DFT results

Calculations on ZnSnF6 (zinc hexafluorostannate) (R-3, no. 148) with HSE06 yield a theoretical VBM–CBM gap of 6.36 eV.
With MS-PBEl, we obtain for AgZn2AlTe4 (I-42m, no. 121) a theoretical VBM–CBM gap of 1.32 eV.
With HSE06, we obtain for Sn(SO4)2 (tin(IV) sulfate) (C2/m, no. 12) a theoretical VBM–CBM gap of 4.95 eV.
Calculations on C11H12Cl2 (P-1) with r2SCAN+rVV10 yield a theoretical VBM–CBM gap of 4.32 eV.
With HSE06, we obtain for Ca2MgRh2 (Immm) a theoretical VBM–CBM gap of 0.00 eV.
With r2SCAN, we obtain for Sr2TiVN4 (P4/nmm, no. 129) a theoretical VBM–CBM gap of 0.00 eV.
Calculations on C6H10N8O5 (P-1, no. 2) with HSE06 yield a theoretical VBM–CBM gap of 4.51 eV.
With r2SCAN, we obtain for TaMnGe (P-62m, no. 189) a theoretical VBM–CBM gap of 0.00 eV.
With r2SCAN, we obtain for Sc2Fe3Al (R-3m, no. 166) a theoretical VBM–CBM gap of 0.00 eV.
With r2SCAN, we obtain for Na5CaTaP4 (Cc, no. 9) a theoretical VBM–CBM gap of 1.72 eV.
Calculations on CrSbS2 (P21/m, no. 11) with HSE06 yield a theoretical VBM–CBM gap of 0.00 eV.
With PBE0, we obtain for La4Ti3O12 (R-3, no. 148) (+1.6% biaxial strain in the (0001) plane) a theoretical VBM–CBM gap of 5.10 eV. As measured, unstrained La4Ti3O12 (R-3) has a band gap of 3.95 eV (powder, diffuse reflectance onset).
With HSE06, we obtain for Cs3KCu2As2 (Pm, no. 6) a theoretical VBM–CBM gap of 1.54 eV.
Calculations on K2CaZrS4 (P2/m, no. 10) with GW (G0W0 from HSE06) yield a theoretical VBM–CBM gap of 2.89 eV.
Calculations on LiY3GeS7 (P63, no. 173) with HSE06 yield a theoretical VBM–CBM gap of 3.12 eV.
Calculations on MgMnNi4Au2N2 (I4/mmm, no. 139) (-3% biaxial strain in the (100) plane) with HSE03 (remark: not the ground state) yield a theoretical VBM–CBM gap of 0.00 eV.
Calculations on Ga2Al5P7 (R3m) with revTPSS yield a theoretical VBM–CBM gap of 1.38 eV.
With HSE06, we obtain for Ag2CoMnCl6 (R3) a theoretical VBM–CBM gap of 3.68 eV.
With DD-r2SCANH with spin-orbit coupling, we obtain for chalcopyrite GaSb0.5As0.5 a theoretical VBM–CBM gap of 0.77 eV. In the lab, GaSb0.5As0.5 (alloy, F-43m) shows a band gap of 0.81 eV.
Calculations on TiCo4Cu3 (I4/mmm, no. 139) (at 9 GPa) with r2SCAN (remark: doubtful) yield a theoretical VBM–CBM gap of 0.00 eV.
With r2SCAN+SOC, we obtain for rhombohedral perovskite LaNiO3 (+3% biaxial strain in the (0001) plane, other dimensions held) a theoretical VBM–CBM gap of 0.00 eV. When unstrained LaNiO3 (R-3c) is measured, the band gap is 0 eV (a metal, no gap).
With r2SCAN+rVV10, we obtain for PbMg3Br8 (R-3m, no. 166) a theoretical VBM–CBM gap of 3.77 eV.
Calculations on C4H4Li2O6 (lithium tartrate) (Cc, no. 9) with HSE06 yield a theoretical VBM–CBM gap of 6.24 eV.
With HSE06, we obtain for AgPb5Cl12 (C2/m, no. 12) a theoretical VBM–CBM gap of 1.50 eV.